Computed values

Within DFT (PBEsol), zinc blende BeTe (+0.5% uniaxial deformation along [111]) is found to have a calculated smallest direct gap of 3.533 eV. In experiments on unstrained BeTe (F-43m), the smallest direct gap is 4.1 eV (298 K).

Within HSE06 hybrid DFT, tetragonal S2Si is found to have a calculated smallest direct gap of 4.440 eV.

Within HSE06@PBE, delafossite AgInO2 (+1.5% isotropic strain within the (0001) plane) is found to have a calculated smallest direct gap of 2.549 eV. Measurements on unstrained AgInO2 (3-layer polytype, R-3m) find a smallest direct gap of 3.0 eV (powder, diffuse reflectance).

Within DFT (PBEsol), GeSi3 (space group P-4m2) (under biaxial strain of +3.6% in the (110) plane, other dimensions fixed) is found to have a calculated smallest direct gap of 0.559 eV.

In2AlN3 (space group P3m1) (on the lattice of Ga2AlN3) was studied in HSE06+D3(BJ), where its calculated smallest direct gap equals 2.014 eV.

The (010) surface plane of Ag2S (space group Cmcm) (d_slab = 10.4 Å) was studied in r2SCAN meta-GGA, where its calculated smallest direct gap equals 1.721 eV. As measured, bulk Ag2S (P21/c) has a band gap of 1.1 eV (approximate).

Within HSE06@PBE, rock-salt LiBr (space group Fm-3m) is found to have a calculated smallest direct gap of 6.161 eV. Measurements on LiBr (Fm-3m) find a band gap of 7.6 eV (rock salt, mostly low-temperature values).

Within GW (G₀W₀@PBE), C2SiTi (space group P-4m2) (-3% isotropic strain within the (110) plane) is found to have a calculated smallest direct gap of 0.724 eV.

MoSe4W (space group P-3m1) was studied in PBE0@PBE, where its calculated smallest direct gap equals 2.632 eV. Experimentally, MoSe4W (alloy, P63/mmc) has a smallest direct gap of 1.56 eV (optical absorption at room temperature).

Within PBE+D2, 3C-CSi ([001], [110] shear strain component = +5.4%) is found to have a calculated smallest direct gap of 4.132 eV. In the lab, unstrained CSi (3C, F-43m) shows a smallest direct gap of 5.8 eV (X5v-X1c critical point transition, assigned with band calculation, reflectivity).

NaSnAs (space group P63mc) was studied in HSE06@PBE, where its calculated smallest direct gap equals 1.057 eV. Measurements on NaSnAs (P63mc) find a smallest direct gap of 0.76 eV (powder, diffuse reflectance).

Within DFT-LDA, ScAlN2 (space group P4/mmm) is found to have a calculated smallest direct gap of 0.496 eV.

KTaO3 (space group Pm-3m) was studied in DFT (PBE), where its calculated smallest direct gap equals 2.910 eV. Experiment gives it a smallest direct gap of 4.35 eV (single crystal, spectroscopic ellipsometry).

MgO3Sn (space group R-3) (in the MgTiO3 lattice) was studied in HSEsol, where its calculated smallest direct gap equals 5.333 eV.

MoS3 (space group P21/m) was studied in HSE06 hybrid DFT, where its calculated smallest direct gap equals 1.237 eV.

A two-dimensional structure of Hf4Se10Zr (biaxially strained in plane by +4.8%) was studied in HSEsol, where its calculated smallest direct gap equals 1.793 eV.

nitratine (NNaO3) was studied in SCAN, where its calculated smallest direct gap equals 3.796 eV.

Within DFT-LDA, LiBPbO4 (space group I-4) (on the lattice of LiBGeO4) is found to have a calculated smallest direct gap of 2.039 eV.

Within DFT (PBE), BrIK2 (space group P4/mmm) is found to have a calculated smallest direct gap of 3.382 eV.

zinc-blende AlP (space group F-43m) was studied in HSE06@PBE, where its calculated smallest direct gap equals 3.953 eV. When it is measured, the smallest direct gap is 3.6 eV (298 K, at zone centre).

LaO2Rb (space group R-3m) was studied in MS2, where its calculated smallest direct gap equals 3.579 eV.

PbCa2F6 (space group P-3m1) was studied in PBE0@PBE, where its calculated smallest direct gap equals 7.037 eV.

FLi (space group Fm-3m) (-1% isotropic strain within the (111) plane) was studied in GW (G₀W₀@LDA), where its calculated smallest direct gap equals 14.21 eV. As measured, unstrained FLi (rock salt, Fm-3m) has a band gap of 13.7 eV (mostly low-temperature values).

Within HSE06@PBE, CsAu (space group Pm-3m) (+0.8% biaxial strain in the (110) plane) is found to have a calculated smallest direct gap of 1.514 eV.

BGa2AlN4 (space group P-42m) was studied in DFT (PBEsol), where its calculated smallest direct gap equals 2.897 eV.

B1 SSr (+0.5% uniaxial deformation along [001]) was studied in HSE06@PBE, where its calculated smallest direct gap equals 3.989 eV. Measurements on unstrained SSr (NaCl type, Fm-3m) find a smallest direct gap of 4.83 eV (single crystal, 2 K, direct gap at X point).

Within PBE0, GeSi9 (space group I-4m2) (+1.6% uniaxial strain along [100]) is found to have a calculated smallest direct gap of 1.575 eV.

Within PBE+D3, CdP2Sr2 (space group Ibam) (in the Sr2ZnP2 lattice) is found to have a calculated smallest direct gap of 0.978 eV.

zinc blende AlAs (space group F-43m) (+1.6% isotropic strain within the (111) plane) was studied in DFT (PBE), where its calculated smallest direct gap equals 1.628 eV. As measured, unstrained AlAs (F-43m) has a smallest direct gap of 3.13 eV (Gamma-Gamma).

Within optB88-vdW, the (11-20) surface plane of BInP2 (space group R3m) (d_slab = 3.6 Å) is found to have a calculated smallest direct gap of 1.272 eV.

AlBN2 (space group P-4m2) was studied in DFT (PBEsol), where its calculated smallest direct gap equals 2.986 eV.

antifluorite Be2C (+1.6% uniaxial deformation along [111]) was studied in PBEsol+D3(BJ), where its calculated smallest direct gap equals 3.873 eV.